Computed values

Compound & Space group & Case & Method & Result & measured \\
\hline
zinc thioaluminate (ZnAl2S4) & No. 82 & - & r2SCAN, harmonic & high-to-low edge ratio of the lowest-lying vibrational band gap at the r2SCAN level (1 if no gap opens) 1.13; phonon zero-point energy computed with the r2SCAN functional 49.9 meV per atom; vib. entropy (298 K, r2SCAN) 171.5 J/(mol K) & - \\
Heusler Ni$_2$ScSn & No. 225 & - & DFT (PBEsol) & lowest optical phonon frequency at Γ (imaginary shown as negative) 105.7 cm^-1; linear CTE α$_{avg}$ (300 K) 13.94 10⁻⁶/K; macroscopic Grüneisen parameter at 300 K 2.215; heat capacity C$_p$ at 300 K 99.04 J/(mol K); S_298.15 141.08 J/(mol K) & - \\
InAl$_2$As$_3$ (indium aluminum arsenide) & No. 156 & - & PET-OMAD-S (machine-learned potential) & S_298.15 193.80 J/(mol K) & - \\
ZrWC$_2$ (zirconium tungsten carbide) & No. 187 & - & PET-OMAD-S (machine-learned potential) & lowest optical phonon frequency at Γ (imaginary shown as negative) 152.8 cm^-1; linear CTE α$_{avg}$ (300 K) 5.622 10⁻⁶/K; α$_{⊥c}$(300 K) 4.095 10⁻⁶/K; c-axis coefficient of thermal expansion (CTE) at 300 K 8.675 10⁻⁶/K; macroscopic Grüneisen parameter at 300 K 1.789; heat capacity C$_p$ at 300 K 72.44 J/(mol K) & - \\
Li$_2$TmTl$_5$ intermetallic & No. 123 & - & PBEsol, quasi-harmonic to first order, at constant pressure & PBEsol specific heat at constant pressure at 300 K 204.8 J/(mol K) & - \\
Ta$_2$Co$_3$NiH (tantalum cobalt nickel hydride) & No. 8 & element: H & a learned potential, harmonic, on a structure that the potential relaxed and DFT didn't & upper edge divided by lower edge of the lowest-frequency gap in the phonon spectrum computed with a machine-learning force field (1 without a gap) 1.03; zero-point energy from a machine-learned potential 61.5 meV per atom; harmonic lattice entropy at 298 K from ML force field phonons 200.2 J/(mol K); hydrogen phonon band centre from a machine-learned interatomic potential 1248 cm^-1; √⟨u²⟩ per Cartesian direction for H at T = 298 K (machine-learned force field) 0.142 Å & - \\
NaPbSb & P63mc & temperature: 300 & self-consistent phonons (a learned potential corrected by r2SCAN+rVV10, on DFT's structure as the potential relaxed it when warm) & static frequency of the softest supercell mode at 300 K from SCPH with an r2SCAN-corrected MLIP 9 cm^-1; static frequency of the softest cell-doubling mode at 300 K (SCPH, r2SCAN-corrected potential) 19 cm^-1; lowest static optical phonon frequency at Γ (SCPH, r²SCAN-corrected potential, 300 K) 29 cm^-1; lattice anharmonicity σ from SCPH at 300 K, structure optimised using a machine-learned force field corrected to r²SCAN with rVV10 dispersion 0.31; vibrational free energy at 300 K from SCPH with an r2SCAN-corrected potential -71.4 meV per atom; vibrational entropy at 300 K from SCPH with an r2SCAN-corrected machine-learning potential 145.2 J/(mol K) & - \\
B2 YZn & No. 221 & - & PBEsol, quasi-harmonic to first order, at constant pressure, with the electrons' part, if any & PBEsol specific heat at constant pressure at 300 K 50.8 J/(mol K) & - \\
ordered Mg$_{0.5}$Cd$_{0.5}$S & No. 156 & - & DFT (PBEsol) & S_298.15 62.70 J/(mol K) & - \\
AlBaHSi & No. 156 & - & PET-OMAD-S (machine-learned potential) & linear CTE α$_{avg}$ (300 K) 13.21 10⁻⁶/K; macroscopic Grüneisen parameter at 300 K 1.214; heat capacity C$_p$ at 300 K 75.08 J/(mol K); S_298.15 98.24 J/(mol K) & - \\
trigonal lithium hexafluorozirconate (Li2ZrF6) & - & temperature: 300 & self-consistent phonons (a learned potential corrected by r2SCAN, on DFT's structure as the potential relaxed it when warm) & vibrational free energy at 300 K from SCPH with an r2SCAN-corrected potential 26.2 meV per atom; vibrational entropy at 300 K from SCPH with an r2SCAN-corrected machine-learning potential 192.6 J/(mol K); temperature above which the structure is dynamically stable by SCPH with a machine-learning potential corrected to r2SCAN 0.0 K & - \\
B$_2$GeIr$_5$Zn$_2$ & No. 127 & - & a learned potential, quasi-harmonic to first order, at constant pressure, on a structure that the potential relaxed and DFT didn't & constant-pressure heat capacity at 300 K from a machine-learning potential 225 J/(mol K) & - \\
vanadium (V) & No. 229 & - & DFT (PBEsol) & linear CTE α$_{avg}$ (300 K) 7.942 10⁻⁶/K; macroscopic Grüneisen parameter at 300 K 1.505; heat capacity C$_p$ at 300 K 24.59 J/(mol K); S_298.15 30.06 J/(mol K) & linear thermal expansion coefficient = 8.3 10⁻⁶/K (bcc, 296 to 373 K), Grüneisen parameter = 1.3 (295 K, from tabulated expansion), heat capacity = 25.6 J/(mol K) (bcc, 293 K), standard entropy = 7.05 cal/(mol K) (bcc, 298 K) \\
BeZn3Se4 & P-43m & - & DFT (PBEsol) & linear CTE α$_{avg}$ (300 K) 7.336 10⁻⁶/K; macroscopic Grüneisen parameter at 300 K 0.841; heat capacity C$_p$ at 300 K 183.28 J/(mol K); S_298.15 259.76 J/(mol K) & - \\
LaPb$_3$ intermetallic & No. 221 & under 4 GPa pressure & DFT (PBEsol) & lowest optical phonon frequency at Γ (imaginary shown as negative) 67.81 cm^-1; linear CTE α$_{avg}$ (300 K) 13.11 10⁻⁶/K; macroscopic Grüneisen parameter at 300 K 1.894; heat capacity C$_p$ at 300 K 102.36 J/(mol K); S_298.15 204.24 J/(mol K) & LaPb3 (Pm-3m) at ambient pressure: linear thermal expansion coefficient = 17.7 10⁻⁶/K (298 K, thermal expansion measured between 77 and 900 K) \\
CsCl-type cesium iodide (CsI) & No. 221 & - & DFT-LDA & linear CTE α$_{avg}$ (300 K) 38.07 10⁻⁶/K; macroscopic Grüneisen parameter at 300 K 2.021; heat capacity C$_p$ at 300 K 53.00 J/(mol K); S_298.15 117.22 J/(mol K) & linear thermal expansion coefficient = 50 10⁻⁶/K (298 to 323 K), Grüneisen parameter = 2.01 (CsCl type, 270 K, thermal expansion), heat capacity = 52.8 J/(mol K) (CsCl type), standard entropy = 123 J/(mol K) (298 K) \\
fluorite-type purple plague (AuAl2) & - & - & DFT (PBEsol) & lowest optical phonon frequency at Γ (imaginary shown as negative) 229.6 cm^-1; linear CTE α$_{avg}$ (300 K) 10.18 10⁻⁶/K; macroscopic Grüneisen parameter at 300 K 1.660; heat capacity C$_p$ at 300 K 70.05 J/(mol K); S_298.15 90.42 J/(mol K) & - \\
Bi$_2$Cl$_3$O$_3$Y & No. 12 & - & a learned potential, harmonic, on a structure that the potential relaxed and DFT didn't & upper edge divided by lower edge of the lowest-frequency gap in the phonon spectrum computed with a machine-learning force field (1 without a gap) 1.14; zero-point energy from a machine-learned potential 43.9 meV per atom; harmonic lattice entropy at 298 K from ML force field phonons 258.3 J/(mol K) & - \\
B2 rhodium aluminide (RhAl) & No. 221 & - & DFT-LDA & linear CTE α$_{avg}$ (300 K) 8.329 10⁻⁶/K; macroscopic Grüneisen parameter at 300 K 1.965; heat capacity C$_p$ at 300 K 45.22 J/(mol K); S_298.15 49.40 J/(mol K) & - \\
YNiC (yttrium nickel carbide) & No. 131 & - & PBEsol, harmonic, at constant volume & constant-volume heat capacity at 298 K (PBEsol, harmonic approximation) 59.7 J/(mol K) & - \\
perovskite CaH$_3$Ni & - & element: Ni & r2SCAN, harmonic & high-to-low edge ratio of the lowest-lying vibrational band gap at the r2SCAN level (1 if no gap opens) 2.69; phonon zero-point energy computed with the r2SCAN functional 120.7 meV per atom; vib. entropy (298 K, r2SCAN) 64.5 J/(mol K); r2SCAN Ni-projected mean phonon frequency ⟨ω⟩ 169 cm^-1; average force constant of the Ni atoms from the r2SCAN meta-GGA 118 N/m; 1D u$_{rms}$(Ni) at 0 K (r2SCAN) 0.0433 Å & - \\
Y$_3$LuPt$_4$Sb$_4$ (yttrium lutetium platinum antimonide) & No. 215 & - & DFT (PBEsol) & linear CTE α$_{avg}$ (300 K) 9.377 10⁻⁶/K; macroscopic Grüneisen parameter at 300 K 1.815; heat capacity C$_p$ at 300 K 293.2 J/(mol K); S_298.15 466.1 J/(mol K) & - \\
Cd3SnTe4 & P4/mmm & - & PET-OMAD-S (machine-learned potential) & S_298.15 405.92 J/(mol K) & - \\
Cs2Nb3Sn5Br & R-3m & - & a learned potential, quasi-harmonic to first order, at constant pressure, on a structure that the potential relaxed and DFT didn't & constant-pressure heat capacity at 300 K from a machine-learning potential 274 J/(mol K) & - \\
Co$_4$BeGaSi$_2$ (cobalt beryllium gallium silicide) & No. 123 & - & r2SCAN, quasi-harmonic to first order, at constant pressure, with the electrons' part, if any & r2SCAN isobaric heat capacity at 300 K 176.8 J/(mol K) & - \\
Ag3Sn & Pm-3m & - & DFT (PBEsol) & lowest optical phonon frequency at Γ (imaginary shown as negative) 89.04 cm^-1; linear CTE α$_{avg}$ (300 K) 20.82 10⁻⁶/K; macroscopic Grüneisen parameter at 300 K 2.786; heat capacity C$_p$ at 300 K 103.84 J/(mol K) & Ag3Sn (Pmmn): linear thermal expansion coefficient = 22.2 10⁻⁶/K (289 to 509 K) \\
La$_3$Au$_3$Sb$_4$ (lanthanum gold antimonide) & No. 220 & element: Sb & a learned potential, harmonic, at constant volume, on a structure that the potential relaxed and DFT didn't & harmonic heat capacity at 298 K by a learned potential 243 J/(mol K) & - \\
SSe$_2$Zr & No. 62 & - & a learned potential, harmonic, at constant volume, on a structure that the potential relaxed and DFT didn't & harmonic heat capacity at 298 K by a learned potential 92.0 J/(mol K) & - \\
HfAu$_3$ intermetallic & No. 59 & element: Au & PBEsol, harmonic & upper bound over lower bound of the lowest phononic bandgap from DFT-PBEsol (taken as 1 without a gap) 1; ZPE (PBEsol) 18.5 meV per atom; S$_{vib}$ (298 K, PBEsol) 179.6 J/(mol K); average Au vibrational frequency (PBEsol) 96 cm^-1; Au-sublattice mean force constant with the PBEsol functional 119 N/m; Au RMS thermal displacement per Cartesian direction at 0 K from PBEsol 0.0319 Å & - \\
Li$_4$Ni$_4$FeO$_9$ (lithium nickel iron oxide) & No. 12 & - & r2SCAN+U, harmonic & high-to-low edge ratio of the lowest vibrational band gap in r2SCAN with a Hubbard U correction (1 if no gap exists) 1; r2SCAN+U ZPE 66.5 meV per atom; vibrational entropy at 298 K (r2SCAN+U) 297 J/(mol K) & - \\
rock-salt LaTe & Fm-3m & - & PET-OMAD-S (machine-learned potential) & linear CTE α$_{avg}$ (300 K) 4.930 10⁻⁶/K; macroscopic Grüneisen parameter at 300 K 0.929; heat capacity C$_p$ at 300 K 49.16 J/(mol K); S_298.15 99.76 J/(mol K) & linear thermal expansion coefficient = 18 10⁻⁶/K (293 to 573 K, X-ray) \\
Rh$_3$Sn intermetallic & No. 221 & - & PET-MAD, harmonic, on a structure that the potential relaxed and DFT didn't & upper edge divided by lower edge of the lowest-frequency gap in the phonon spectrum computed with a machine-learning force field (1 without a gap) 1; zero-point energy from a machine-learned potential 27.0 meV per atom; harmonic lattice entropy at 298 K from ML force field phonons 144.0 J/(mol K) & - \\